First-principles data

a hybrid's calculation of manganese's light (HSE06 ΔSCF on r²SCAN+U's structure, scaled to measurement) run on CaF₆Mg₂ (P-31m, #162), ion: Mn2+, site: Ca finished: Eem(Mn²⁺) = 2.48 eV
a hybrid's calculation of manganese's light (HSE06 ΔSCF on r²SCAN+U's structure, scaled to measurement) run on α-MgCl2 (R-3m) finished: Eem(Mn²⁺) = 1.91 eV
a hybrid's calculation of manganese's light (HSE06 ΔSCF on r²SCAN+U's structure, scaled to measurement) run on α-cadmium sulphate, ion: Mn2+ finished: Eem(Mn²⁺) = 2.28 eV
a hybrid's calculation of manganese's light (HSE06 ΔSCF on r²SCAN+U's structure, scaled to measurement) run on alpha-zinc metaphosphate finished: Eem(Mn²⁺) = 1.99 eV